Simulation summary

* AuTcPu2 [P4/mmm, tetragonal]: r²SCAN magnitude of m_s(Pu) with SOC 4.73 Bohr magnetons, magnitude of m_s(Tc) with SOC 1.21 Bohr magnetons, net spin magnetisation including spin-orbit coupling 9.57 μB per formula unit
* AlPd2Y [P6_3/mmc, hexagonal], +1% (0001) biaxial strain: PET-OMAD-S (machine-learned potential) V/N 18.4 Å³ per atom
* W3Ti [Pm-3n]: r²SCAN volumetric mass density 15.46 g cm⁻³, ⟨d_NN⟩ 2.599 angstrom, cell parameter a 5.050 angstrom, Ti-site bond length averaged over the 12 nearest neighbours 2.823 angstrom
* MoTi2ZrGe2 [P4mm, tetragonal]: GGA-PBEsol (remark: without LO-TO splitting) highest Γ-point phonon frequency 369 cm-1
* MnZrP [Pnma, orthorhombic]: r²SCAN net spin moment 0.70 μ_B/atom [observed: saturation moment per atom = 0.6333 μB (orthorhombic TiNiSi-type, single crystal, 50 K, magnetometry)]
* Ga4Sc4Y5 [I4/m, tetragonal]: r²SCAN shear elastic modulus 22.6 GPa, elastic modulus (E) 60.1 GPa, Poisson ratio 0.33, volumetric mass density 4.69 g cm⁻³, bulk modulus (K) 56.9 GPa, A_U 11
* SrMgBe2F8 [C2/m]: r2SCAN + spin-orbit coupling valence-band spin splitting 0.00 meV, valence-band spin-splitting constant 0.00 eV Å, magnitude of the conduction-band spin splitting 0.00 meV, linear spin-splitting coefficient of the conduction band 0.00 eV Å
* Au6YSi2 [P4/mmm, tetragonal]: r²SCAN electric field gradient V_zz at Y -2.02 ×10²¹ V/m², EFG asymmetry parameter η at the Y site 0.00, EFG asymmetry parameter η at the Si site 0.00
* MgPt2Sn2 [C2/m]: r²SCAN reflectance (λ = 450 nm) 52 %, reflectance (λ = 550 nm) 54 %, reflectance (λ = 633 nm) 53 %, reflectance (λ = 650 nm) 53 %
* potassium hexafluoroiodate [R-3, rhombohedral]: r²SCAN lowest ω_opt(Γ) (< 0 if imaginary) -97.80 cm-1, mean clamped-ion dielectric constant 2.387, isotropically averaged refractive index n(λ → ∞) 1.545, optical birefringence (extraordinary minus ordinary) 0.032
* Na5H7Se4O18 [P-1, triclinic]: r²SCAN electron effective mass at 23° from [1−1−1] 0.59 m_0, electron effective mass at 15° from [101] 0.62 m_0, electron effective mass at 16° from [110] 0.63 m_0
* IrCo3 [P6_3/mmc, hexagonal]: r²SCAN reflectance (λ = 450 nm) 69 %, reflectance (λ = 550 nm) 65 %, reflectance (λ = 633 nm) 65 %, reflectance (λ = 650 nm) 65 %